First-principles data

LiPdIn₂ [Fm3̄m] by r2SCAN meta-GGA => electron–phonon coupling constant λ 0.40, relative contribution of the three lowest phonon branches to λ 58 %, SC transition temperature (Tc) 0.16 K, superconducting critical temperature T_c (anisotropic calculation) 0.19 K, T_c^McMillan 0.19 K, Tc (Allen-Dynes) 0.19 K
YPdIn [P6̄2m] by r2SCAN meta-GGA => electron–phonon coupling constant λ 0.75, relative contribution of the three lowest phonon branches to λ 26 %, SC transition temperature (Tc) 3.9 K, superconducting critical temperature T_c (anisotropic calculation) 4.1 K, T_c^McMillan 4.2 K, Tc (Allen-Dynes) 4.4 K
kotulskite (PdTe) [P6₃/mmc] by PBEsol with spin–orbit coupling => electron–phonon coupling constant λ 0.71, relative contribution of the three lowest phonon branches to λ 48 %, SC transition temperature (Tc) 2.9 K, superconducting critical temperature T_c (anisotropic calculation) 2.9 K, T_c^McMillan 3.1 K, Tc (Allen-Dynes) 3.2 K [lab value: electron–phonon coupling constant 0.7 (polycrystal, by McMillan's formula, McMillan formula from Tc and a Debye temperature of 200 K), superconducting temperature 3.85 K (B8_1)]
Ca₃AuIn₃Ge₂ [P6̄2m] by r2SCAN meta-GGA => electron–phonon coupling constant λ 0.17, relative contribution of the three lowest phonon branches to λ 18 %, SC transition temperature (Tc) 0.00 K, superconducting critical temperature T_c (anisotropic calculation) 0.00 K, Sommerfeld constant γ including the electron-phonon factor (1 + λ) 4.4 mJ/(K² mol of formula units), total density of states at E_F (spin up + spin down) 0.18 per eV per atom
SrIr₂Ge₂ [I4/mmm] by PBEsol with spin–orbit coupling => electron–phonon coupling constant λ 0.23, relative contribution of the three lowest phonon branches to λ 42 %, SC transition temperature (Tc) 0.00 K, superconducting critical temperature T_c (anisotropic calculation) 0.00 K, Sommerfeld constant γ including the electron-phonon factor (1 + λ) 3.8 mJ/(K² mol of formula units), total density of states at E_F (spin up + spin down) 0.26 per eV per atom
La3As2Te [P-3m1] by r2SCAN meta-GGA => electron–phonon coupling constant λ 0.16, relative contribution of the three lowest phonon branches to λ 9 %, SC transition temperature (Tc) 0.00 K, superconducting critical temperature T_c (anisotropic calculation) 0.00 K, Sommerfeld constant γ including the electron-phonon factor (1 + λ) 4.6 mJ/(K² mol of formula units), total density of states at E_F (spin up + spin down) 0.28 per eV per atom
TmRuGa₃ [Pm3̄m] by r2SCAN meta-GGA => electron–phonon coupling constant λ 0.37, relative contribution of the three lowest phonon branches to λ 18 %, superconducting transition temperature neglecting 4f magnetic moments 0.11 K, superconducting transition temperature from an anisotropic calculation without 4f moments 0.13 K, McMillan estimate of T_c with the 4f electrons treated as non-magnetic 0.13 K, superconducting T_c^AD with 4f magnetism ignored 0.13 K
Fe₅Ir [P4/mmm] by DFT (PBEsol) => electron-phonon coupling strength in the minority spin channel 0.67, transport e-ph coupling strength of minority-spin electrons 0.67
HfZr3C4 [Pm-3m] by r2SCAN meta-GGA => electron–phonon coupling constant λ 0.18, relative contribution of the three lowest phonon branches to λ 9 %, SC transition temperature (Tc) 0.00 K, superconducting critical temperature T_c (anisotropic calculation) 0.00 K, Sommerfeld constant γ including the electron-phonon factor (1 + λ) 2.6 mJ/(K² mol of formula units), total density of states at E_F (spin up + spin down) 0.12 per eV per atom
SrAuIn2Ge [I4mm] by r2SCAN meta-GGA => electron–phonon coupling constant λ 0.32, relative contribution of the three lowest phonon branches to λ 34 %, SC transition temperature (Tc) 0.00 K, superconducting critical temperature T_c (anisotropic calculation) 0.00 K, Sommerfeld constant γ including the electron-phonon factor (1 + λ) 3.3 mJ/(K² mol of formula units), total density of states at E_F (spin up + spin down) 0.21 per eV per atom
Re₃N [P6̄m2] by r2SCAN meta-GGA => electron–phonon coupling constant λ 0.49, relative contribution of the three lowest phonon branches to λ 35 %, SC transition temperature (Tc) 1.7 K, superconducting critical temperature T_c (anisotropic calculation) 1.9 K, T_c^McMillan 1.9 K, Tc (Allen-Dynes) 2.0 K
SrZn11 [I41/amd] by r2SCAN meta-GGA => electron–phonon coupling constant λ 0.25, relative contribution of the three lowest phonon branches to λ 8 %, SC transition temperature (Tc) 0.00 K, superconducting critical temperature T_c (anisotropic calculation) 0.00 K, Sommerfeld constant γ including the electron-phonon factor (1 + λ) 5.8 mJ/(K² mol of formula units), total density of states at E_F (spin up + spin down) 0.16 per eV per atom